Task: estimate the PBEsol result for AuIn2 (Fm-3m) (+3% biaxial strain in the (111) plane, other dimensions held).
Answer: resistivity at 300 K 9 μΩ cm
Measurements on unstrained AuIn2 (Fm-3m) find a resistivity of 8 μΩ cm (295 K, quoted from Jan et al.).

Q: What does PBEsol give for Os (P63/mmc) (+1.6% biaxial strain in the (0001) plane)?
A: The resistivity at 300 K is 8 μΩ cm.
When unstrained Os (P63/mmc) is measured, the resistivity is 8.1 μΩ cm (polycrystal, 273 K, handbook value).

Task: estimate the PBEsol result for face-centered cubic rhenium.
Answer: resistivity at 300 K 11 μΩ cm
In experiments on Re (P63/mmc), the resistivity is 19.3 μΩ cm (293 K, handbook value).

Task: estimate the r2SCAN result for tetragonal Zr2Ag (No. 139) ((001)-plane biaxial strain: +1.5%).
Answer: resistivity at 300 K 26 μΩ cm